DFT results

[DFT (r2SCAN)] MgFeP in Pnma: average volume per atom = 14.3 Å³/atom
[DFT (r2SCAN)] Rh3VTi4(001) in I4/mmm, top layer 2 Ti, then VRh and, on the other side, top layer 2 Rh, then 2 Ti: average surface formation energy = 2.47 J/m2, mean surface stress (fxx + fyy)/2 (tension positive) = 0.7 N/m
[DFT (r2SCAN)] ReMg3H7 in P63/mmc: average volume per atom = 9.7 Å³/atom
[r²SCAN+rVV10] BTe in R-3m, for T = 600 K: frequency at 50% cumulative lattice thermal conductivity for 100 nm grains = 103 1/cm, frequency at 90% cumulative lattice thermal conductivity for 100 nm grains = 154 1/cm
[PET-OMAD-S+D3(BJ) (machine-learned potential)] Na2AuCuSe2 in C2/m: lowest optical-branch frequency at the BZ center (negative for an imaginary mode) = -26.51 1/cm
[DFT (r2SCAN)] gallium vanadate (GaVO4) in Pnc2: powder d_eff = 20.3 pm/V, largest nonlinear optical coefficient d with fundamental and second harmonic polarised in the same direction = 28.0 pm/V, Miller's delta = 0.142 pm/V
[DFT (r2SCAN)] GaBe8Co in R-3m (remark: the magnetic order is undecided): maximum local magnetic moment = 0.69 μB, saturation magnetisation μ_0M_s = 0.08 T, absolute value of the spin polarization at EF = 26 %, E(lowest non-FM order) − E(FM) = 2 meV per magnetic atom
[DFT (r2SCAN)] RhCo2V in P4/mmm: ρλ figure of merit along the worst transport axis = 13.4 ×10⁻¹⁶ Ω m², current spin polarisation P = -61 %
[hybrid DFT (HSE06)] Al3AgAs2Te2 in Fmm2: calculated bandgap energy = 1.79 eV
[PET-OMat-S (machine-learned potential)] InZrTi in P63/mmc: lowest optical-branch frequency at the BZ center (negative for an imaginary mode) = 59.93 1/cm
[DFT (r2SCAN)] CrWTi in I4mm: saturation magnetisation μ_0M_s = 0.056 T, spin polarization at the Fermi level = -31 %
[DFT (r2SCAN)] IrAg2CaF8 in P2/m: ωp = 1.11 eV, rms electron group velocity at EF = 1.43 ×10⁵ m/s, product of electrical resistivity ρ and carrier mean free path λ = 60.5 ×10⁻¹⁶ Ω m², lowest Drude plasma frequency = 0.78 eV, largest principal plasma frequency = 1.54 eV, electrical resistivity times electron mean free path (ρ·λ) for transport along the best axis = 32.8 ×10⁻¹⁶ Ω m²
[DFT (PBEsol)] silver(II) oxide (AgO) in P42/mmc: lowest optical-branch frequency at the BZ center (negative for an imaginary mode) = 118.2 1/cm, phonon-limited in-plane resistivity ρab at room temperature = 95.34 uOhm cm, phonon resistivity ρph parallel to c at room temperature = 56.45 uOhm cm, electron-phonon coupling constant λ = 0.759, electron mean free path λ (300 K) = 2.335 nm
[DFT (r2SCAN)] LiGdCr2O8 in I-4m2: effective density of states for holes at room temperature = 3.2e+20 cm^-3, VB1–VB2 splitting in the spin channel of the VBM = 0.04 eV, energy spacing ΔE between the α- and β-spin valence-band tops = 0.01 eV
[r²SCAN with independent particles and r²SCAN's gap, at long wavelengths] BiCd2O6As in Cmc21, gap: own, wavelength: 589, thickness: 500: zero-frequency IPA refractive index n(0) = 2.09, static birefringence Δn (IPA) = 0.088
[DFT (r2SCAN)] ScCu4Au in F-43m: number of electrons in occupied 3d states per Sc atom = 2.0, Sc 3d-band center vs. EF (occupied states) = -2.44 eV, number of electrons in occupied 3d states per Cu atom = 9.8, Cu 3d-band center vs. EF (occupied states) = -3.08 eV, number of electrons in occupied 5d states per Au atom = 9.7, Au 5d-band center vs. EF (occupied states) = -4.94 eV
[DFT (r2SCAN)] TiAg3LiSeS3 in R3m: formation enthalpy = -0.79 eV atom⁻¹
[DFT (r2SCAN)] Ca3Ni7C2 in R-3m: elastic modulus c11 = 195 GPa, elastic modulus c12 = 101 GPa, elastic modulus c13 = 56.1 GPa, elastic modulus c33 = 233 GPa, elastic modulus c44 = 44.2 GPa, elastic modulus c14 = 4.6 GPa
[r²SCAN with HSE06's shift] amorphous Sb55P15Te23S7 (remark: a learned potential made the glass): n(1550 nm) = 5.642
[DFT (r2SCAN)] nickel orthotellurate (Ni3TeO6) in R3: lattice constant a = 5.101 Å, unit-cell edge length c = 13.764 Å; vs lab value: a = 5.106, c = 13.762 Å (295 K, X-ray powder diffraction)
[DFT (r2SCAN)] Ga3ZnLa4 in I4/mmm: principal EFG component Vzz at the La site = 2.42 ×10²¹ V/m², ηQ(La) = 0.22, absolute value of the nuclear quadrupole coupling constant of lanthanum = 12.0 MHz, La NQR frequency ν_NQR (highest line) = 2.57 MHz, principal EFG component Vzz at the Zn site = 0.16 ×10²¹ V/m², ηQ(Zn) = 0.00
[PET-OMat-S (machine-learned potential)] Ga4Cu2Sc in I4/mmm, at p = 8 GPa: average volume per atom = 14.6 Å³/atom
[DFT (r2SCAN)] In3Sc10Te3 in P-62m: net magnetic moment μ = 0.00 μB per atom
[r²SCAN+U] FrUBr6 in R-3m: abs(m_spin) on U (SOC) = 1.13 μB
[DFT (r2SCAN)] AlPbIO6 in P312, for T = 600 K: phonon thermal conductivity along the a axis = 3.3 W/(m K), b-axis lattice thermal conductivity = 3.3 W/(m K), lattice thermal conductivity along [001] = 1.6 W/(m K)
[hybrid DFT (HSE06)] MnK2I2Br2 in C2/m: highest Mn on-site moment magnitude within atom-centered spheres = 4.50 μB
[r²SCAN+U] VScNaCl6 in P-31c: principal EFG component Vzz at the Cl site = -6.84 ×10²¹ V/m², ηQ(Cl) = 0.10, absolute value of the nuclear quadrupole coupling constant of chlorine = 13.5 MHz, Cl NQR frequency ν_NQR (highest line) = 6.76 MHz
[DFT (r2SCAN)] tungsten diboride (WB2) in R-3m: ρλ figure of merit along the worst transport axis = 9.55 ×10⁻¹⁶ Ω m²
[hybrid DFT (HSE06)] C32H22As2N4O2 in P-1: calculated bandgap energy = 3.92 eV
[r²SCAN+rVV10] C13H13CuKN2O3S in P-1: B/G ratio = 2.47, longitudinal speed of sound = 3.63 km/s, vt = 1.86 km/s, mean sound velocity vm = 2.09 km/s, Debye temp. = 286 K, κph,min = 0.87 W/(m K)
[OFR2] AlGa2Ge in P4/mmm: average volume per atom = 17.4 Å³/atom
[DFT (PBEsol)] tetragonal strontium tungstate, uniaxial [110] strain of +0.8%: calculated smallest valence-to-conduction band gap at the same k-point = 4.420 eV